Computed values

| Compound | Space group | Theory | Remark | Theoretical bandgap [eV] | measured |
|---|---|---|---|---|---|
| CrFe2Pd8 | C2/m | HSE | not the ground state | 0.00 | - |
| Ge2SnTe4 | C2/m | HSE | - | 0.00 | - |
| MnCu$_{5}$Sb | P4/mmm, No. 123 | HSE | - | 0.00 | - |
| CuAu-ordered CuInS2 | P-4m2 | r²SCAN | - | 0.32 | CuInS2 (chalcopyrite, I-42d): band gap 1.5 eV (298 K) |
| Fe$_{2}$RhAu | P4/mmm, No. 123 | HSE | - | 0.00 | - |
| Sr$_{2}$Mn$_{4}$PbSi$_{3}$ | Amm2, No. 38 | HSE | - | 0.00 | - |
| Rb$_{3}$Li$_{2}$F$_{5}$ | I4/mmm, No. 139 | r²SCAN | - | 6.96 | - |
| UIrSi$_{3}$ | I4mm, No. 107 | r²SCAN | - | 0.00 | band gap 0 eV (a metal, no gap) |
| ScGa(BO$_{3}$)$_{2}$ | R$\bar{3}$, No. 148 | DD-r²SCANH with spin-orbit coupling | - | 8.04 | - |
| SrAu$_{3}$Ga$_{2}$ | P6/mmm, No. 191 | rMS-RPBEl | - | 0.00 | - |
| Bi$_{3}$AsSe$_{3}$ | P2$_{1}$/m, No. 11 | HSE | - | 0.85 | - |
| Mg$_{3}$Se$_{2}$S | P$\bar{3}$m1, No. 164 | HSEsol | - | 2.79 | - |